Calculated properties

When rhombohedral WVLaKO$_{6}$ (R-3, no. 148) is calculated with HSE06 hybrid DFT, the largest atomic magnetic moment is 2.10 μB and the energy by which FM order is favored over the best competing order is -35.9 meV per magnetic atom.
We ran r2SCAN + spin-orbit coupling on hexagonal VBaSe$_{3}$ and found that its local orbital moment on V for spin quantisation along the c axis is -0.040 μB and its orbital moment μ$_{L}$ of V for spins parallel to the a axis is -0.019 μB.
When the 121Sb Mössbauer spectrum of Mn3SbO8 (P63mc) is calculated with r2SCAN meta-GGA, the Sb isomer shift relative to InSb is 7.20 mm/s, the signed quadrupole coupling constant (QCC) of Sb is 2.16 mm/s, the electric field gradient V$_{zz}$ at Sb is -4.94 ×10²¹ V/m² and the EFG asymmetry parameter η at the Sb site is 0.00.
We ran r2SCAN meta-GGA on tetragonal terbium tetraboride (TbB$_{4}$) (P4/mbm, no. 127) and found that its 5d orbital population per Tb atom (occupied states) is 1.9, its occupied Tb 5d band centre relative to E$_{F}$ is -4.08 eV, its 2p orbital population per B atom (occupied states) is 2.4 and its occupied B 2p band centre relative to E$_{F}$ is -5.29 eV.
When monoclinic RaSn$_{2}$O$_{4}$H$_{2}$ (P2$_{1}$/m, no. 11) is calculated with r2SCAN+rVV10, the hull distance is 13 meV per atom, the cohesive energy E$_{c}$ is 4.47 eV atom⁻¹, the ρ is 5.80 g/cm³ and the formation enthalpy with spin-orbit coupling is -1.726 eV atom⁻¹.
When θ-Al2O3 (C2/m) (+3.38% shear strain between [100] and [010]) is calculated with HSE06 hybrid DFT, the theoretical direct band gap is 6.868 eV, the harmonic mean of the directional hole effective masses is 4.287 mₑ, the ΔE vs. the undeformed cell is 4.389 meV per atom and the tangential stress is 4.470 GPa. Experimentally, unstrained Al2O3 (R-3c) has a band gap of 9.57 eV (at an unstated temperature, by vacuum ultraviolet spectroscopy).
We ran r2SCAN+U on trigonal V$_{2}$YBa$_{2}$F$_{11}$ (P3$_{2}$, no. 145) and found that its in-plane electron effective mass m*$_{ab}$ is 0.72 mₑ and its c-axis electron effective mass is 0.75 mₑ.
We ran r2SCAN+rVV10 on 1L-MgPSe$_{3}$/1L-PtO$_{2}$ and found that its interlayer binding energy is 14.6 meV/Å^2, its interlayer distance is 3.13 Å and its interfacial dipole shift is -0.164 eV.
When Te on As's site next to interstitial H in zinc-blende GaAs (F-43m) is calculated with HSE06 hybrid DFT (remark: shallow levels aren't counted), the highest thermodynamically stable charge state is 2 e and the lowest stable charge state is 0 e.
We ran r2SCAN meta-GGA on Eu-151 Moessbauer spectrometry of monoclinic EuNa3O8P2 (C2/m) and found that its Eu isomer shift relative to EuF$_{3}$ is 0.4 mm/s.
We ran HSE06 hybrid DFT on N on Se's site in In2Te2Se (Cc) and found that its double donor level (+2/+1) above E$_{v}$ is 0.32 eV, its double donor level (+2/+1) below E$_{c}$ is 1.36 eV, its donor level (+1/0) above E$_{v}$ is 0.62 eV, its donor level (+1/0) below E$_{c}$ is 1.06 eV, its acceptor level (0/-1) above E$_{v}$ is 0.75 eV and its acceptor level (0/-1) below E$_{c}$ is 0.93 eV.
When a Ba interstitial in monoclinic SnBa$_{5}$Te$_{6}$ (C2/m, no. 12) is calculated with r2SCAN+rVV10 with HSE06 band edges (remark: further charges may be stable), the number of unpaired spins in charge state +2 is 0.00, the number of unpaired spins in charge state +1 is 1 and the number of unpaired spins in charge state 0 is 0.00.